{"compound": "O12 Pt1 Sc6", "space_group": "R3̄", "method": "r2SCAN", "magnetic moment [μ_B/atom]": 0.11}
{"compound": "Ac2SnI2", "space_group": "R-3m", "method": "r²SCAN+rVV10", "energy above hull (E_hull) [meV atom⁻¹]": 0.0, "atomization energy per atom [eV per atom]": 4.22, "mass density [g/cm3]": 6.23, "formation energy per atom including spin-orbit coupling [eV per atom]": -1.401}
{"compound": "Al2 Au6 Ba1 Sn2", "space_group": "P1̄", "method": "r2SCAN", "formation energy per atom [eV per atom]": -0.40}
{"compound": "YHfSi", "space_group": "P4/nmm", "method": "r2SCAN", "maximum ρλ over the transport axes [×10⁻¹⁶ Ω m²]": 54.3, "charge-current spin polarization Pj [%]": -5}
{"compound": "Li2CoW2O8", "space_group": "P-1", "method": "r²SCAN+U", "energy above hull (E_hull) [meV atom⁻¹]": 0.0, "mass density [g/cm3]": 6.95}
{"compound": "Bi1 Sc5 Si2", "space_group": "I4/mcm", "method": "r2SCAN", "saturation magnetisation μ_0M_s [T]": 0.14, "electron spin polarisation at εF [%]": 55}
{"compound": "rock-salt YN", "space_group": "Fm-3m", "system": "-1.5% uniaxial strain along [001]", "method": "optB88-vdW", "lowest optical phonon frequency at Γ (imaginary shown as negative) [1/cm]": 166.0}
{"compound": "Ca2 H5 Ir1", "space_group": "I4mm", "method": "r2SCAN", "calculated electronic band gap [eV]": 1.01}
{"compound": "rhombohedral PbNb₂O₆", "space_group": "R3m", "method": "r²SCAN+rVV10", "magnetic moment [μ_B/atom]": 0.00}
{"compound": "Fe4Co3PdB4", "space_group": "Amm2", "method": "PBEsol", "volume [Å³/atom]": 8.9}
{"compound": "K6PtAs2", "space_group": "R-3m", "method": "r²SCAN+rVV10", "CIELAB lightness L*": 62, "a*": -9, "CIELAB b*": -4, "C*": 10}
{"compound": "Ga1 O1", "space_group": "P4₁2₁2", "system": "T = 600 K", "method": "r2SCAN", "median mean free path of heat-carrying phonons [nm]": 37, "median velocity of the phonons responsible for heat conduction [km/s]": 2.8, "median lifetime of the phonons responsible for heat conduction [ps]": 11}
{"compound": "Cu1 Ga1 Zr4", "space_group": "I422", "method": "r2SCAN", "magnetic moment [μ_B/atom]": 0.00}
{"compound": "La2 Ni1 Sn1", "space_group": "Pnma", "method": "PBEsol", "Debye temperature derived from elastic moduli [K]": 204.9}
{"compound": "NaLuS2", "space_group": "R-3m", "method": "PBEsol", "lowest optical phonon frequency at Γ (imaginary shown as negative) [1/cm]": 121.5, "lattice thermal conductivity (κxx + κyy + κzz)/3 at 300 K [W/(m·K)]": 4.436, "phonon thermal conductivity κph in the plane normal to c at 300 K [W/(m·K)]": 5.558, "c-axis phonon thermal conductivity κph at T = 300 K [W/(m·K)]": 2.193, "isotopically pure lattice thermal conductivity κ_pure at 300 K, averaged over x, y and z [W/(m·K)]": 4.450}
{"compound": "beta-La2WO6", "space_group": "P212121", "system": "Mg on La's site, site 4a at 0.24 0.05 0.17, in the growth that favours it most", "method": "r²SCAN with HSE06 band edges", "formation energy at the VBM for charge state +1 [eV]": 0.31, "formation energy at the VBM for charge state -1 [eV]": 3.20}
{"compound": "Cu1 P3 Si2", "space_group": "Cc", "method": "HSE06", "calculated smallest direct gap [eV]": 0.98, "mass density [g/cm3]": 3.28, "energy above the lowest-energy combination of other phases [meV atom⁻¹]": -81}
{"compound": "Br4 Cl2 Cs2 S1", "space_group": "I4/mmm", "method": "HSE06", "formation energy per atom [eV per atom]": -0.94}
{"compound": "MgZrCo", "space_group": "Cmcm", "system": "at 9 GPa", "method": "PET-OMat-S (machine-learned potential)", "lowest optical phonon frequency at Γ (imaginary shown as negative) [1/cm]": 99.20}
{"compound": "C₁₂H₁₄N₄", "space_group": "P1̄", "method": "r²SCAN+rVV10", "number of 2p electrons per carbon atom in filled states": 2.8, "C 2p-band center vs. VBM (occupied states) [eV]": -5.63, "number of 1s electrons per hydrogen atom in filled states": 0.7, "H 1s-band center vs. VBM (occupied states) [eV]": -6.38, "number of 2p electrons per nitrogen atom in filled states": 3.8, "N 2p-band center vs. VBM (occupied states) [eV]": -4.38}
{"compound": "Mg3ZrTi2N6", "space_group": "C2/m", "method": "BLYP", "remark": "doubtful", "electron effective mass [mₑ]": 0.46}
{"compound": "Ag1 Cr1 S3 Sn1", "space_group": "Cmcm", "method": "r2SCAN", "electron effective mass [mₑ]": 1.10}
{"compound": "WZ InP", "expt.": "InP (P63mc): a = 4.142, c = 6.801 Å (nanostructure, X-ray diffraction)", "method": "r2SCAN", "lattice parameter along the a axis [Å]": 4.169, "lattice parameter c [Å]": 6.842}
{"compound": "Al3 Au8 Ca3", "space_group": "C2/m", "method": "r2SCAN", "CIELAB lightness L*": 85, "a*": 1, "CIELAB b*": 4, "C*": 5}